First-principles data

Task: estimate the r2SCAN meta-GGA result for LiPtSn₂ (R-3m) (ISPIN = 1).
Answer: ρ_calc 8.32 g/cm3, E_coh per atom 3.98 eV per atom and N(E_F) 0.376 per eV per atom

Task: estimate the LAK result for CrSi₂ (I4/mmm).
Answer: volume per atom 12 Å3/atom
When CrSi2 (P6422) is measured, the volume is 12.02 Å³/atom (diffraction).

Task: estimate the r2SCAN+rVV10 result for K₂CeCuCl₈ (P-1).
Answer: magnetization M 0.0 Bohr magnetons per atom

Q: What does r2SCAN+rVV10 give for Ag₃OsF₈ (P2)?
A: The separation of the two highest valence bands in the VBM spin channel is 0.70 eV.

Task: estimate the r2SCAN meta-GGA result for SmNb4S8 (P63/mmc) (remark: 4f moments left out; the magnetic order is undecided).
Answer: highest magnetic moment on any atom 0.09 μB, magnetization 0.02 T, modulus of the electron spin polarization P(E_F) 22 % and ferromagnetic stabilization energy relative to the lowest competing magnetic order 2 meV per magnetic atom

Q: What does r2SCAN+rVV10 give for Ba₂Te₂Se₅ (Imma)?
A: The calculated energy band gap is 0.0 eV.

Q: What does r2SCAN+rVV10 give for C5H8F4N2O (C2/c)?
A: The E_above_hull is 716 meV per atom, the E_coh per atom is 3.91 eV per atom and the ρ_calc is 1.85 g/cm3.

Task: estimate the r2SCAN meta-GGA result for V₂S₃ (P2₁/m).
Answer: conduction-band effective mass 4.40 m_0

Q: What does PBEsol+DMFT give for FeF2 (I4/mmm)?
A: The max. long-lived d moment (PM state) is 3.930 μB and the largest instantaneous d-shell moment m_inst is 3.939 μB.

Q: What does r2SCAN meta-GGA give for LaMgIr2Ge2 (P-3m1)?
A: The occupation n_5d per La atom is 2.1, the band center ε_5d − E_F of occupied La states is -2.68 eV, the occupation n_4f per La atom is 0.2, the band center ε_4f − E_F of occupied La states is -1.76 eV, the occupation n_5d per Ir atom is 8.2 and the band center ε_5d − E_F of occupied Ir states is -2.76 eV.

Q: What does HSE06 hybrid DFT give for Si on Zr's site next to Ta on Zr's site in monoclinic ZrO2 (P21/c)?
A: The E_bind for Fermi level at the host's own trapped hole's level (energy released on pairing) is 0.12 eV, the E_bind for E_F at midgap (energy released on pairing) is 0.31 eV and the E_bind for neutral defects (energy released on pairing) is 0.15 eV.

Q: What does HSE06 hybrid DFT give for Rb₂AlH₅ (P4/mmm)?
A: The calculated min. direct gap is 3.69 eV and the calculated E_gap with SO coupling is 3.24 eV.

Task: estimate the r2SCAN meta-GGA result for Sc₄HfAl₅ (P4/mmm).
Answer: width of the hyperbolic region 0.00 eV and mean ε2 over 800–2500 nm (interband only, no Drude term) 28

Q: What does DFT (PBEsol) give for Sr₅Rh₁₄B₁₀ (Fmmm)?
A: The relative increase in electrical resistivity with temperature at 300 K is 0.42 % per K, the electrical resistivity at 77 K is 2.6 uOhm cm, the resistivity of a 8 nm nanowire along the most favorable of the three axes at 300 K is 43 uOhm cm, the current-weighted carrier mean free path ℓ (300 K) is 20 nm, the Drude relaxation time at 300 K is 37 fs and the electronic contribution to the thermal conductivity at 300 K (Wiedemann–Franz law) is 32 W m⁻¹ K⁻¹.

Q: What does HSE06 hybrid DFT give for Ag₃PSe₄ (Pmn2₁)?
A: The calculated energy band gap is 1.4 eV.

Task: estimate the PET-OMat-S+D3(BJ) (machine-learned potential) result for a two-dimensional structure of Mg₂Ga₂S₂Se₃ (P-3m1) (2L).
Answer: cleavage energy E_cl 0.3 J/m^2